Calculations on the Tm-Cu-Al compound TmCuAl [P6̄2m, no. 189] with r²SCAN yield a shear modulus of 52 GPa and a Young's modulus of 133 GPa.
Calculations on YTiGe (yttrium titanium germanide) [P4/nmm, no. 129] with PBE yield a density of 5.48 g/cm³, an energy above competing phases of -19 meV/atom, a cohesive energy of 5.12 eV/atom and a states at Fermi level of 0.73 per eV per atom.
With PET-MAD-S 1.6 (machine-learned potential), we obtain for Li2AlZn [F-43m] (1 + 1 superlattice) an elastic Debye temperature of 503.0 K.
With r²SCAN, we obtain for Y3PdC [Cmcm] a volume of 22 Å³/atom.
Calculations on CsCl-type CsBr [Pm3̄m, no. 221] (at 2 GPa) with r2SCAN+D3(BJ) yield a hole mass (harmonic mean over directions) of 1.010 m_e.
Calculations on Li₂CaSiO₄ [I4̄2m, no. 121] with PBEsol yield a volume of 10 Å³/atom. In the lab, it shows a volume of 10.33 Å³/atom (diffraction).
Calculations on Lu₃InSe₆ (lutetium indium selenide) [Pm, no. 6] with r2SCAN+rVV10 yield a formation energy of -1.7 eV/atom.
With r²SCAN, we obtain for Li₃AuC₄ (lithium gold carbide) [R3̄m, no. 166] a density of 4.03 g/cm³, an energy above competing phases of 326 meV/atom and a cohesive energy of 4.70 eV/atom.
With r2SCAN+rVV10, we obtain for the (0001) surface of CeThO₄ (cerium thorium oxide) [R3̄m, no. 166] a surface energy of 0.6 J/m2.
Calculations on GaP with 40% GaAs, doped with 10^19.24 cm⁻³ Be, grown at 1000 °C with anion share 0.65 and 10^−2 bar of hydrogen, annealed at 500 °C with HSE (33% exact exchange) defect energies in mass action (remark: in holes, at the solubility limit) yield a log10 of the doping limit per cm³ of 19.52.
Calculations on TaVF₇ (tantalum vanadium fluoride) [R3, no. 146] with r2SCAN+U yield a calculated least direct gap of 1.95 eV.
Calculations on LaFeF6 [P3] with r2SCAN+U yield a density of 4.62 g/cm³ and an energy above competing phases of 89 meV/atom.
Calculations on GePbC2 [P-4m2] with HSE06@PBE yield a calculated band gap of 1.2 eV.
Calculations on Be₂C (beryllium carbide) [Fm3̄m, no. 225] (biaxial ε∥ = -1.6%, (001) plane) with PBE yield a calculated band gap of 1.0 eV.
With PBEsol, we obtain for Ta₂VN₃ (tantalum vanadium nitride) [P6̄2m, no. 189] a lowest optical phonon at the zone centre (negative if imaginary) of 192.3 cm⁻¹, a resistivity from phonons at 300 K (in the basal plane) of 19.95 μΩ cm, a resistivity from phonons at 300 K (along c) of 23.27 μΩ cm and an electrons' mean free path at 300 K of 14.94 nm.
With r²SCAN, we obtain for the Dy-Rh-Bi compound DyRhBi [F4̄3m, no. 216] a density of 10.87 g/cm³, an energy above competing phases of -27 meV/atom and a states at Fermi level of 0.95 per eV per atom.
With PBEsol, at 300 K with vibrations, we obtain for CsCl-type ScAl a volume at 300 K with vibrations by PBEsol of 18.98 Å³ per atom.
Calculations on ThMnSiN [P4/nmm] with r²SCAN yield a density of 7.61 g/cm³, an energy above competing phases of 42 meV/atom, a cohesive energy of 5.70 eV/atom and a states at Fermi level of 0.21 per eV per atom.
With r²SCAN, we obtain for AgCuF₅ (silver copper fluoride) [P1̄, no. 2] a density of 4.43 g/cm³, an energy above competing phases of 83 meV/atom and a cohesive energy of 3.04 eV/atom.
Calculations on the Zr-Sc-Hg compound ZrScHg₆ [P6̄m2, no. 187] with PBEsol yield a formation energy of -0.3 eV/atom.
With r2SCAN+rVV10, we obtain for BaSbTe₃F [P4/nmm, no. 129] a least plasma energy over polarisations of 0.08 eV, a share of sunlight that a flat surface absorbs of 30 %, a plasmonic quality −ε1/ε2 at 633 nm of 2.96 and a reflectance at 633 nm of 69 %.
With PBEsol, we obtain for LaLiSi₃ (lanthanum lithium silicide) [I4mm, no. 107] (cell parameters taken from LaRhSi₃) a mean distance to the nearest neighbour of 2.588 Å and a mean distance from the Li site to its 5 nearest neighbours of 2.453 Å.
With r2SCAN+rVV10, we obtain for RbTlI2 [P4/mmm] a volume of 45 Å³/atom.
Calculations on La2O3 [Pnma] with HSE06 yield a calculated band gap of 3.8 eV. When La2O3 (P-3m1) is measured, the band gap is 6.0 eV (approximate).